TiRuIrAl in P4mm, at 3 GPa by GGA-PBEsol → lowest optical phonon at the zone centre (negative if imaginary) 147.6 cm⁻¹
AgKCs2O2 in Pnnm, no. 58 by r2SCAN+rVV10 → volume 25.2 Å³ per atom
epsilon-Ti2N in P42/mnm, +1.6% uniaxial strain along [110] by LDA → volume 11.9 Å³ per atom; vs experiment: unstrained Ti2N (P42/mnm): volume 12.37 Å³/atom (diffraction)
AlYGe in P6_3/mmc, no. 194 by r²SCAN → logarithmic mean energy of the phonons that couple in r2SCAN 15.0 meV, product of λ and the phonons' mean square energy in r2SCAN 128 meV²
Sc5Ga3 in Cmcm by r²SCAN → magnetic moment 0.04 μB per atom
Zn2Ni2TiSiO8 in Imm2 by CHGNet 0.3.0 (machine-learned potential) → bulk modulus 146 GPa
Cs3Rb4PdP2 in Cmcm by r²SCAN → formation energy -0.29 eV per atom
calcium pernitride in C2/c, no. 15 by r2SCAN+rVV10 → lowest plasma frequency of any direction 3.12 eV, highest plasma frequency of any direction 5.96 eV, root-mean-square Fermi velocity 5.47 10⁵ m/s, resistivity times mean free path 10.8 10⁻¹⁶ Ω m², resistivity times mean free path, along the best axis 7.8 10⁻¹⁶ Ω m², resistivity times mean free path, along the worst axis 27.3 10⁻¹⁶ Ω m²
MgS2 in Pa-3, no. 205 by an optimally tuned hybrid → calculated band gap 4.29 eV
Pb8AgCs6 in R-3, no. 148 by r2SCAN+rVV10 → highest plasma frequency 2.41 eV, ratio of the highest to the middle plasma frequency 6.8
In4Sb3P in P-43m, no. 215 by GGA-PBEsol → formation energy -0.08 eV per atom
FeMnVTi in P4mm, no. 99, (110)-oriented surface, 8.1 Å thick film by SevenNet-l3i5 (machine-learned potential) → surface energy 2.23 J/m²
Pt4Ti3 in R-3, no. 148 by r²SCAN → magnetic moment 0.00 μB per atom
Ba2TeO4 in Fmm2, no. 42 by r²SCAN → calculated least direct gap 2.51 eV
zinc-blende indium monophosphide, uniaxially strained by +1.5% along [001] by LDA → volume 24.7 Å³ per atom; vs experiment: unstrained InP (F-43m): volume 25.27 Å³/atom (diffraction)
barium selenite in P2_1/m, no. 11 by HSE → calculated band gap 5.24 eV